First-principles data

Crystal; Symmetry; System; observed; Method; Remark; ω_max(Γ) [1/cm]
MgCd4S5; R3m; -; -; PET-OMAD-S (machine-learned potential); without LO-TO splitting; 364
orthorhombic La₂B₃C; Imm2; -; -; hybrid DFT (HSE06); without LO-TO splitting; 756
CsCl-type RuTi; -; -; -; DFT-PBEsol; without LO-TO splitting; 231
tetragonal Ru₂NbTi₃; P4/mmm; -; -; hybrid DFT (HSE06); without LO-TO splitting; 371
monoclinic Ni₅Ge; C2/m; -; -; DFT (r2SCAN); without LO-TO splitting; 292
ZrGeO4; I41/a; at 15 GPa; ZrGeO4 (I41/a) at ambient pressure: highest zone-centre phonon = 802 cm⁻¹ (powder, Raman spectroscopy); DFT-PBEsol; without LO-TO splitting; 819
tetragonal ZnBeSi₂As₄; I-42m; -; -; DFT (r2SCAN); without LO-TO splitting; 526
monoclinic BaCu₂As₂O₈; P2₁/c; -; -; DFT (r2SCAN); without LO-TO splitting; 843
AlSb; P63/mmc; +2% biaxial strain in the (0001) plane; unstrained AlSb (F-43m): highest zone-centre phonon = 319 cm⁻¹ (infrared reststrahlen reflectivity); DFT (r2SCAN); without LO-TO splitting; 310
cubic Be₄Na₁₀Si₄O₁₇; P-43m; -; -; DFT (r2SCAN); without LO-TO splitting; 1073
WRu2Si; P4/mmm; -; -; PET-MAD-S 1.6 (machine-learned potential); without LO-TO splitting; 351
V7O13; P-1; -; -; r2SCAN+U; "has imaginary modes; without LO-TO splitting"; 763